## palladium vanadium telluride PdV4Te8 (R-3m)
r2SCAN+rVV10 results
atomic volume: 25 Å³/atom

## Rb2NaMnO4 (P21/m)
r2SCAN+U results
atomic volume: 17 Å³/atom
expt.: volume 17.55 Å³/atom (293 K, diffraction)